With r²SCAN, we obtain for the Th-In compound Th₃In (Pm3̄m) a volume of 30.4 Å3/atom. With r²SCAN, we obtain for Nb₆C₅ (niobium carbide) (P3₁12) a volume of 12.2 Å3/atom. Experimentally, Nb6C5 (C2/m) has a volume of 12.00 Å³/atom (diffraction). Calculations on Mn₄As₃ (manganese arsenide) (I4̄m2) with r²SCAN yield a volume of 17.8 Å3/atom. Calculations on the Pt-Sn compound Pt₁₃Sn₃ (Im3̄m) with PBE yield a calculated density of 18.24 g/cc, an energy relative to the most stable decomposition products of 33 meV/atom, a cohesive energy of the solid of 5.34 eV per atom and a DOS at the Fermi level of 1.07 per eV per atom. Calculations on Nb₂CN (P3̄m1) (-1% (0001) biaxial strain) with LAK yield a volume of 11.0 Å3/atom. Calculations on Hf(SO₄)₂·4H₂O (Fddd) with r2SCAN+rVV10 yield a calculated density of 3.63 g/cc, an energy relative to the most stable decomposition products of -29 meV/atom and a cohesive energy of the solid of 4.46 eV per atom. Calculations on Cs₂LiInCl₆ (cesium lithium indium chloride) (P3̄m1) with r2SCAN+rVV10 yield a calculated density of 3.59 g/cc, an energy relative to the most stable decomposition products of -15 meV/atom and a cohesive energy of the solid of 3.41 eV per atom. With HSE06, we obtain for W3MoSe4S4 (P-6m2) a theoretical smallest direct band-gap energy Eg,dir of 1.26 eV. With HSE06, we obtain for CaTaO₃(OH) (Pc) a theoretical Eg of 4.64 eV. With r²SCAN, we obtain for AgHg₃Te₃I (Amm2) a calculated density of 7.08 g/cc, an energy relative to the most stable decomposition products of 14 meV/atom, a cohesive energy of the solid of 1.76 eV per atom and a DOS at the Fermi level of 0.00 per eV per atom. With DD-r2SCANH with spin-orbit coupling, we obtain for Cu₃VO₄ (copper vanadium oxide) (I4̄2m) a theoretical Eg of 1.32 eV. Measurements on it find an optical gap of 1.17 eV (roughly, at an unstated temperature, by diffuse reflectance, on a powder). With VASP (PBEsol with hybrid band edges), we obtain for CuI containing 10^18.5 Li atoms/cm³, grown at 200 °C and anion richness 0.8 (0 = anion-poor, 1 = anion-rich) a log10 of the hole concentration in cm⁻³ of 18.71, a base-10 logarithm of the compensating charge per cubic centimeter of 16.36, a log₁₀ solid solubility (cm⁻³) of 21.17 and a thermodynamic supersaturation of -0.250 eV.